{"formula": "FeMg3Rh4", "sg": "Pmmm, orthorhombic", "xc": "DFT-r2SCAN", "EFG tensor eigenvalue V_zz for Fe [×10²¹ V/m²]": 1.61, "quadrupole asymmetry parameter for iron": 0.68}
{"formula": "AlCs2ScTe4", "sg": "C2, monoclinic", "xc": "r2SCAN+D3(BJ)-ATM", "calculated VBM–CBM gap [eV]": 2.27}
{"formula": "α-PbO2-type zinc difluoride", "xc": "DFT-r2SCAN", "average volume per atom [Å³/atom]": 11.3, "experimental value": "ZnF2 (P42/mnm): volume = 11.56 Å³/atom (diffraction)"}
{"formula": "Bi2MgRb2Sr", "sg": "P-4m2, tetragonal", "xc": "DFT-HSE06", "lowest optical phonon frequency at Γ (imaginary shown as negative) [1/cm]": 44.08}
{"formula": "Bi4Rh", "sg": "P4/nbm, tetragonal", "xc": "r2SCAN+rVV10", "unscreened Drude plasma energy [eV]": 4.14, "lowest bare plasma energy over all polarisations [eV]": 4.04, "lowest plasmon energy [eV]": 15.10, "solar absorptance at zero transmittance [%]": 36, "daylight transmittance of a 10 nm film [%]": 16, "hyperbolic bandwidth [eV]": 0.00}
{"formula": "AlPdSc2", "sg": "P4/mmm, tetragonal", "xc": "DFT-r2SCAN", "unscreened Drude plasma energy [eV]": 3.97, "lowest bare plasma energy over all polarisations [eV]": 3.58, "lowest plasmon energy [eV]": 13.42, "LSPR quality factor −ε′/ε″ (λ = 633 nm)": 0.09, "solar absorptance at zero transmittance [%]": 45, "daylight transmittance of a 10 nm film [%]": 32}
{"formula": "KNiO8Tc2", "sg": "C2/m, monoclinic", "xc": "DFT-HSE06", "largest absolute integrated magnetization in any Ni atomic sphere [Bohr magnetons]": 1.66, "largest absolute integrated magnetization in any Tc atomic sphere [Bohr magnetons]": 0.20}
{"formula": "(213) chalcopyrite cadmium tin phosphide surface", "sg": "I-42d, tetragonal", "xc": "r2SCAN+rVV10", "remark": "may be polar", "specific surface energy [J/m2]": 0.96}
{"formula": "Ge3Ir3NbTaV", "sg": "Imm2, orthorhombic", "xc": "DFT-r2SCAN", "ΔH_f [eV per atom]": -0.65}
{"formula": "CeRbSe2", "sg": "R-3m, rhombohedral", "xc": "DFT-HSE06", "ε_inf": 4.71, "refractive index": 2.17, "birefringence": 0.253, "R (below E_g)": 0.136, "optical polarizability [Å³ per formula unit]": 17.4}
{"formula": "LaSiBO5", "sg": "P31", "case": "electrons", "xc": "r2SCAN with spin–orbit coupling", "remark": "The electrons are so heavy that they may hop rather than move in bands, which the calculation assumes", "S at carrier concentration 1e+18 cm⁻³ and T = 900 K [μV K⁻¹]": -942, "S at carrier concentration 1e+19 cm⁻³ and T = 900 K [μV K⁻¹]": -743, "S at carrier concentration 1e+20 cm⁻³ and T = 900 K [μV K⁻¹]": -545, "S at carrier concentration 1e+21 cm⁻³ and T = 900 K [μV K⁻¹]": -346}
{"formula": "Na2CaZn2S4", "sg": "C2/m", "xc": "DFT-r2SCAN", "ΔE_hull [meV atom⁻¹]": 62, "E_coh [eV per atom]": 3.47, "ρ_calc [g/cc]": 2.89}
{"formula": "IrSc3", "sg": "Pnma, orthorhombic", "xc": "DFT-r2SCAN", "density of states at the Fermi level [per eV per atom]": 0.59}
{"formula": "BaLu2Te4", "sg": "Pnma, orthorhombic", "xc": "r2SCAN+rVV10", "lattice vibrational free energy at 50 K [meV atom⁻¹]": 16, "lattice vibrational free energy at 100 K [meV atom⁻¹]": 9, "lattice vibrational free energy at 200 K [meV atom⁻¹]": -22, "lattice vibrational free energy at 298 K [meV atom⁻¹]": -65, "lattice vibrational free energy at 600 K [meV atom⁻¹]": -240, "lattice vibrational free energy at 1000 K [meV atom⁻¹]": -532}
{"formula": "Al2CoCrIr2V2", "sg": "P-4m2, tetragonal", "xc": "DFT-r2SCAN", "second-order elastic constant C11 [GPa]": 380, "second-order elastic constant C12 [GPa]": 88.5, "second-order elastic constant C13 [GPa]": 157, "second-order elastic constant C33 [GPa]": 320, "second-order elastic constant C44 [GPa]": 148, "second-order elastic constant C66 [GPa]": 87.4}
{"formula": "AlNO2Si", "sg": "Cc, monoclinic", "xc": "DFT-HSE06", "calculated direct band gap [eV]": 5.70}
{"formula": "perovskite potassium magnesium trifluoride", "case": "F vacancy", "xc": "DD-RSH-CAM", "(+/0) CTL above the VBM [eV]": 10.15, "(+/0) CTL below the CBM [eV]": 3.88, "(0/-) CTL above the VBM [eV]": 11.74, "(0/-) CTL below the CBM [eV]": 2.30}
{"formula": "NbV2Se4", "sg": "C2/m", "xc": "DFT-r2SCAN", "ΔE_hull [meV atom⁻¹]": 104, "E_coh [eV per atom]": 4.67, "ρ_calc [g/cc]": 6.00}
{"formula": "Hf2N2O", "sg": "I4/mmm, tetragonal", "case": "N interstitial", "xc": "r2SCAN with HSE06 band edges", "remark": "further charges may be stable", "0–0 transition energy for electron capture starting from charge state 0 [eV]": 1.59, "Franck–Condon shift for electron capture at charge 0 [eV]": 0.99, "mean phonon energy E_ph for capture of an electron by the 0 charge state [meV]": 71, "Huang–Rhys factor (lower bound) for electron capture in the 0 charge state": 13.8, "classical ΔE_b for nonradiative electron capture at charge 0 [eV]": 0.09}
{"formula": "Pd3Si5Zr", "sg": "Imm2, orthorhombic", "xc": "mBEEF", "ΔH_f [eV per atom]": -0.30}
{"formula": "cubic CoGa(110) on orthorhombic AlGaN2(100) [wurtzite (11-20)]", "xc": "r2SCAN+rVV10", "remark": "this method failed a lab check: work of separation", "ideal work of separation (W_sep) [J/m2]": 1.52}
{"formula": "CoPd6Al", "sg": "P4/mmm", "xc": "EAM (force field)", "remark": "not the ground state", "modulus of rigidity (Hill average) [GPa]": 50.21, "Young's modulus E in the Hill approximation [GPa]": 137.2, "C11 [GPa]": 214.1, "C12 [GPa]": 152.2, "C13 [GPa]": 150.8, "C33 [GPa]": 205.7}
{"formula": "CuKSe3Zr", "sg": "Cmcm, orthorhombic", "case": "free holes", "xc": "r2SCAN with spin–orbit coupling", "remark": "The undoped crystal's own electrons and holes change the coefficient by 10 μV/K or more up to 10¹⁹ per cm³ at 600 K and up to 10¹⁹ at 900 K, and the second set's often at heavier doping and lower temperature too. Those values hang on the gap, and on giving electrons and holes the same relaxation time. r2SCAN usually makes a gap too narrow. HSE06 gives these bands a gap of 0.96 eV", "highest power factor normalised by the relaxation time at 300 K [×10¹⁰ W/(m K² s)]": 6.9, "highest power factor normalised by the relaxation time at 600 K [×10¹⁰ W/(m K² s)]": 14, "highest power factor normalised by the relaxation time at 900 K [×10¹⁰ W/(m K² s)]": 21}
{"formula": "Ti2Ge3", "sg": "Cmce", "xc": "DFT-r2SCAN", "calculated VBM–CBM gap [eV]": 0.00}
{"formula": "AsSb2Se4", "sg": "R-3m", "case": "on the lattice of AsSb2Te4", "xc": "DFT-HSE06", "remark": "doubtful: a control may not isolate what it is meant to, or may not be quite as described", "density of states within about 0.2 eV of the Fermi energy [states/eV per atom]": 0.320}
{"formula": "yttrium sesquiselenide (Y2Se3)", "sg": "Fddd, orthorhombic", "case": "Br dopant on a Se site, 16e position (0.37, 0.12, 0.12), grown under conditions most conducive to this defect", "xc": "r2SCAN+rVV10 with HSE06 band edges", "formation energy at the VBM for charge state +1 [eV]": -1.61, "formation energy at the VBM for charge state 0 [eV]": 0.43}
{"formula": "Mn2(TeO3)Br2", "sg": "P21/m", "xc": "r2SCAN+U+rVV10 shifted to the HSE06 gap", "refractive index n_b at 589 nm": 2.05, "n at 589 nm along the indicatrix axis 8° from the crystallographic c axis": 2.07, "refractive index n for 589 nm light polarised nearly normal to the b–c plane": 2.27}
{"formula": "Sr2SH2", "sg": "I4/mmm", "xc": "LMBJ", "remark": "doubtful", "direction-averaged hole mass m_h (harmonic mean) [m_0]": 1.425}
{"formula": "zinc-blende gallium(III) arsenide", "case": "complex of an As vacancy and an O dopant on an As site", "xc": "DFT-HSE06", "remark": "the host may rearrange around O_As–v_As(+2); O_As–v_As can rearrange into a lower defect; v_As can rearrange into a lower defect", "binding energy of the complex (positive means attraction) for p-type limit, E_F = E_v [eV]": 0.26}
{"formula": "LiMg2TcN4", "sg": "Pmn21", "xc": "DFT-r2SCAN", "ΔE_hull [meV atom⁻¹]": 0.0, "E_coh [eV per atom]": 4.50, "ρ_calc [g/cc]": 3.48}
{"formula": "InSe3Sn", "sg": "P-31m, trigonal", "case": "119Sn Mössbauer spectrum", "xc": "r2SCAN+rVV10", "isomer shift at Sn nuclei (CaSnO3 or SnO2 standard) [mm/s]": 1.77, "Sn quadrupole splitting [mm/s]": 0.91, "EFG tensor eigenvalue V_zz for Sn [×10²¹ V/m²]": -10.9, "quadrupole asymmetry parameter for tin": 0.00}
{"formula": "a-Y2O3-HfO2-La2O3-SiO2 (molar ratio 49.6:25.6:10.4:14.4)", "xc": "DFT-r2SCAN", "remark": "a learned potential made the glass", "ε_s": 17.815}